First-principles data

(110) La5As4Bi surface (I4/mmm, tetragonal), 9.3 Å thin film | DFT-HSE06 | calculated Eg 0.00 eV
AlIn5P2As4 (P4mm, tetragonal), uniaxial [110] strain of +1% | DFT-HSE06 | calculated Eg 0.00 eV
Y2PtCu (Pmc21) | DFT-r2SCAN | calculated Eg 0.00 eV
CdBe7S5Se3 (P3m1) | v2-sregTM | calculated Eg 2.07 eV
UInNa2Cl8 (P2/m, monoclinic) | DFT-HSE06 | calculated Eg 1.47 eV
Bi2Mg2Ca (P-3m1, trigonal) | DFT-r2SCAN | calculated Eg 1.10 eV
C4H3ClN2 (P2_1/c, monoclinic) | HSE06+D3(BJ) | calculated Eg 4.43 eV
ZnCrHf2 (P4/mmm, tetragonal) | DFT-HSE06 | calculated Eg 0.00 eV
AlHf4C2Se (P-6m2, hexagonal) | DFT-PBEsol | calculated Eg 0.00 eV
Rb3TlBr4 (I4/mmm) | DFT-HSE06 | calculated Eg 4.23 eV
ScPO4 (Cmcm, orthorhombic) | DFT-HSE06 | calculated Eg 5.43 eV; vs experimental value: ScPO4 (I41/amd): optical gap = 7.5 eV (powder, exciton peak in VUV luminescence excitation spectrum)
NaYSSe (R3m) | DD-r²SCANH | calculated Eg 3.35 eV
VKN2 (I4_1/amd, tetragonal) | mBJ | calculated Eg 0.95 eV
Ni2CoS3 (P3m1) | DFT-HSE06 | calculated Eg 0.00 eV
CuAlW2O8 (C2/c) | HSEsol | calculated Eg 2.16 eV
CmPtAs (P-6m2) | DFT-r2SCAN | calculated Eg 0.00 eV
B2NP (P-4m2), at 6 GPa | DD-RSH-CAM | calculated Eg 2.10 eV
Na2IrF6 (P-31m), at 10 GPa | DFT-r2SCAN (remark: doubtful: the run may have ended in a false, metastable or unconverged electronic or spin state) | calculated Eg 0.00 eV
Re2MnO8 (P-3m1, trigonal), biaxially strained by +1.5% in the (0001) plane | DFT-HSE06 (remark: not the ground state) | calculated Eg 3.57 eV
(0001) hcp Ca surface (P6_3/mmc, hexagonal), 19.2 Å thin film | DFT-HSE06 | calculated Eg 0.00 eV; vs experimental value: bulk Ca (Fm-3m): band gap = 0 eV (a metal, no gap)
BiLi2SbSe4 (C2, monoclinic) | DFT-HSE06 | calculated Eg 0.63 eV
Ta4O9 (C2/c, monoclinic) | DFT-HSE06 | calculated Eg 1.38 eV
LuAuPb (F-43m) | DFT-HSE06 | calculated Eg 0.00 eV
NpNa3I7 (Cm, monoclinic) | r²SCAN+rVV10 | calculated Eg 1.00 eV